First-principles data

ordered Na0.5Li0.5BeF3 [I-42d, No. 122] was studied in r2SCAN+rVV10, where its formation energy equals -3.33 eV/atom.
Within PBEsol, B2 RhAl [Pm-3m] (-1.5% uniaxial strain along [111]) is found to have a resistivity times mean free path, ρλ (in the basal plane) of 16.86 10⁻¹⁶ Ω m², a resistivity times mean free path, ρλ (along c) of 17.30 10⁻¹⁶ Ω m², an energy relative to the unstrained cell of 3.035 meV/atom and a uniaxial stress, positive in tension of -4.951 GPa.
CsLaHg2Cd2 [P63/mmc, No. 194] was studied in phonons alone in r2SCAN, at 300 K, where its mean free path of electrons at 300 K in r2SCAN equals 3.9 nm.
LiCl3 [Pnma] was studied in r2SCAN+rVV10, where its magnetic moment equals 0.00 μB/atom.
thallium tetrafluoroaluminate [P4/mbm, No. 127] was studied in r2SCAN, where its formation energy equals -3.26 eV/atom.
Within r2SCAN+rVV10, RbAu [Pm-3m] is found to have a volume of 32.7 Å³/atom. Experimentally, it has a volume of 34.41 Å³/atom (293 K, diffraction).
MgIn2 [I4/mmm] was studied in r2SCAN, from the optical spectrum, where its plasma energy of the free electrons equals 9.28 eV.
Within r2SCAN+D4, Y2UO6 [Immm, No. 71] is found to have a magnetic moment of 0.00 μB/atom.
AlWCO [P3m1, No. 156] was studied in PBE, where its theoretical band gap equals 0.00 eV.
GaTaCl8 [P2, No. 3] was studied in PBE (remark: doubtful), where its hole mass (harmonic mean over directions) equals 4.024 m_e.
Within r2SCAN, spinel cadmium gallate (+1% biaxial strain in the (001) plane) is found to have a static dielectric constant of 11.3.
Mo2IrCu [P4mm, No. 99] was studied in PBEsol, where its formation energy equals 0.16 eV/atom.